Compound  Space group  Case  Functional  Result  lab value
ErBeSi  P63/mmc, #194  -  r2SCAN  energy of formation -0.70 eV/atom  -
Ir5Zn2SiB2  P4/mbm, #127  -  PBEsol, quasi-harmonic to first order  mean linear thermal expansion at 300 K by PBEsol 8.3 10⁻⁶/K; mean linear thermal expansion from 300 to 1000 K by PBEsol 9.0 10⁻⁶/K; mean Grüneisen parameter at 300 K by PBEsol 2.30; thermal pressure coefficient at 300 K by PBEsol 6.80 MPa/K  -
Cs3AuF6  C2/m, #12  -  r2SCAN  density 5.08 g/cm³; cohesive energy 3.35 eV/atom  -
ordered SrZr0.5Ti0.5O3  Amm2, #38  Amm2 symmetry before relaxation  PBEsol  theoretical smallest direct gap 3.025 eV  -
rorisite (CaFCl)  -  under biaxial strain of -3% in the (001) plane  PET-OMat-S (machine-learned potential)  mean lattice thermal conductivity at 300 K 3.357 W/(m K); lattice thermal conductivity across the c axis at 300 K 4.333 W/(m K); lattice thermal conductivity along the c axis at 300 K 1.406 W/(m K); mean lattice thermal conductivity at 300 K with a single isotope of each element 3.381 W/(m K)  -
FeScGe2O7  C2, #5  -  r2SCAN+U  largest atomic moment 4.03 μB; magnetisation 0.00 T; lead of parallel spins over the best other order -8 meV per magnetic atom  -
Mn2Rh4SnSb  R-3m  -  r2SCAN  density 10.28 g/cm³; cohesive energy 4.80 eV/atom; states at Fermi level 0.34 per eV per atom  -
cubic boron arsenide  F-43m, #216  ε_[001] = +0.8%, uniaxial  PBEsol  shear modulus (Hill average) 128.1 GPa; Young's modulus (Hill average) 293.3 GPa; energy relative to the unstrained cell 0.661 meV/atom; uniaxial stress, positive in tension 1.993 GPa; Poisson's ratio (Hill average) 0.145  unstrained BAs (cubic, F-43m): shear modulus 128 GPa, Young's modulus 388 GPa (single crystal), Poisson's ratio 0.22
Dy3Pt4Ga4  Immm, #71  -  r2SCAN  density 12.54 g/cm³; energy above competing phases 88 meV/atom; states at Fermi level 0.51 per eV per atom  -
Nb2WCN2  Cm, #8  -  SevenNet-l3i5 (machine-learned potential)  highest zone-centre vibration of the computed cell 625.0 cm⁻¹; energy relative to the Amm2 order -4.514 meV/atom  -
YbLuBeSi2  Cmmm, #65  -  r2SCAN  bulk modulus 83 GPa  -
fcc copper  -  -  LDA  density of states within about 0.2 eV of the Fermi level 0.287 states/eV per atom; mean Fermi velocity 11.20 10⁵ m/s; shear modulus (Hill average) 62.48 GPa; Young's modulus (Hill average) 168.4 GPa; elastic constant C11 226.7 GPa; elastic constant C12 162.4 GPa  shear modulus 46 GPa (298 K, annealed), Young's modulus 125 GPa (annealed), C11 168.4 GPa (single crystal, 300 K), C12 122.5 GPa (fcc)
AgFeOF2  Ima2, #46  -  r2SCAN+U  net moment 0.00 μB/atom  -
NaNiOsO4  P2/c, #13  -  r2SCAN+U  density 6.49 g/cm³  -
tetraphosphorus nonaoxide (P4O9)  R3, #146  -  PBE  volume 19.3 Å³/atom  -
sodium bismuth sulfide (NaBiS2)  I41/amd, #141  -  HSE06+D3  volume 22.0 Å³/atom  -